{"formula": "BN", "sg": "P-6m2", "xc": "DFT (LDA)", "volume [Å³/atom]": 8.7, "expt.": "BN (F-43m): volume = 5.91 Å³/atom (diffraction)"}
{"formula": "CdCl2", "sg": "R-3m", "case": "sheet, 2 layers", "xc": "MACE-MPA-0+D3(BJ) (machine-learned potential)", "cleavage energy [J/m2]": 0.21}
{"formula": "LaBi(BO3)2", "sg": "#11", "xc": "DFT-PBE", "density [g/cm³]": 6.20, "energy above competing phases [meV/atom]": 26, "cohesive energy [eV/atom]": 6.24}
{"formula": "HoAgZn2", "sg": "#225", "xc": "DFT-PBEsol", "remark": "4f moments left out", "net magnetic moment [μB/atom]": 0.00}
{"formula": "Li5Al3Si2P2", "sg": "I-4m2", "xc": "hybrid DFT (HSE06)", "calculated least direct gap [eV]": 1.03, "density [g/cm³]": 1.95, "energy above competing phases [meV/atom]": 9}
{"formula": "hcp Sn", "xc": "DFT (LDA)", "density of states within about 0.2 eV of the Fermi level [states/eV per atom]": 0.496, "mean Fermi velocity [10⁵ m/s]": 12.82, "energy relative to the diamond structure [meV/atom]": 45.23}
{"formula": "LiCrO(AsO4)", "sg": "#7", "xc": "r2SCAN+U", "remark": "the magnetic order is undecided", "largest atomic moment [μB]": 1.55, "magnetisation [T]": 0.25, "lead of parallel spins over the best other order [meV per magnetic atom]": -0.1}
{"formula": "CsCd4Sb3", "sg": "P4/mmm", "xc": "r2SCAN+rVV10", "shear modulus [GPa]": 13, "Young's modulus [GPa]": 34}
{"formula": "AgSbTi2O6", "sg": "#146", "case": "ε_biax = -1.5% in the (0001) plane", "xc": "LDA+U", "remark": "doubtful: it relaxed to a cell whose proportions differ from the given one's by over 8%", "calculated smallest direct gap [eV]": 2.182}
{"formula": "NaTl2", "sg": "#227", "xc": "DFT (r2SCAN)", "calculated band gap [eV]": 0.00}
{"formula": "NaAg4Mn2Cl12", "sg": "P2/m", "xc": "r2SCAN+U+rVV10", "volume [Å³/atom]": 23.6}
{"formula": "ordered Sc0.25In0.5Al0.25N", "sg": "#65", "xc": "DFT-PBEsol", "remark": "doubtful", "hole mass (harmonic mean over directions) [m_e]": 0.591}
{"formula": "ordered ZrTa0.5Nb0.5N2", "sg": "#187", "xc": "DFT-PBEsol", "lattice constant a [Å]": 3.039, "lattice constant c [Å]": 11.04, "density [g/cm³]": 9.635, "mean distance to the nearest neighbour [Å]": 2.212}
{"formula": "Tl2AgCuF6", "sg": "#225", "xc": "HSE06+D3", "volume [Å³/atom]": 15.7}
{"formula": "RhPdAg2Zn4", "sg": "P4/mmm", "xc": "DFT (r2SCAN)", "net magnetic moment [μB/atom]": 0.00}
{"formula": "InAlN2", "sg": "P3m1", "case": "-1.2% biaxial strain in the (10-10) plane", "xc": "GW (G₀W₀@PBEsol)", "calculated smallest direct gap [eV]": 1.940, "expt.": "Al0.5In0.5N (alloy, wurtzite, P63mc): optical gap = 2.56 eV (film, sputtered on sapphire, degenerate n-type 10^20-10^21 cm-3, Burstein-Moss shifted)"}
{"formula": "B1 MgTe", "xc": "hybrid DFT (HSE06)", "calculated band gap [eV]": 1.08, "expt.": "MgTe (phase not stated): band gap = 3.49 eV"}
{"formula": "Ta2Ni2SiP", "sg": "#11", "xc": "DFT-PBE", "density [g/cm³]": 11.23, "energy above competing phases [meV/atom]": -3, "cohesive energy [eV/atom]": 6.38, "states at Fermi level [per eV per atom]": 0.48}
{"formula": "NaSrHg2Sn2", "sg": "P-6m2", "xc": "DFT-PBEsol", "logarithmic mean energy of the phonons that couple [meV]": 4.9, "London penetration depth without defects [nm]": 64, "coherence length without defects [nm]": 190, "spread of the superconducting gap over the Fermi surface [%]": 104, "product of λ and the phonons' mean square energy [meV²]": 49}
{"formula": "D022 VAl3", "sg": "#139", "xc": "DFT (LDA)", "volume [Å³/atom]": 14.1}
{"formula": "Rb2Au2ZnAs2", "sg": "#12", "xc": "r2SCAN with spin-orbit coupling", "spin splitting at the valence edge in r2SCAN [meV]": 0.000, "Rashba coefficient of the valence edge in r2SCAN [eV Å]": 0.00, "spin splitting at the conduction edge in r2SCAN [meV]": 0.000, "Rashba coefficient of the conduction edge in r2SCAN [eV Å]": 0.00, "valley splitting of the valence edge in r2SCAN [meV]": 0.000}
{"formula": "ordered AlP0.5As0.5", "sg": "#160", "xc": "PBE+D3(BJ)", "calculated band gap [eV]": 1.46}
{"formula": "LaAsO3", "sg": "#62", "xc": "hybrid DFT (HSE06)", "calculated band gap [eV]": 4.23}
{"formula": "KOCN", "sg": "#99", "xc": "DFT (r2SCAN)", "density [g/cm³]": 2.01, "cohesive energy [eV/atom]": 5.09}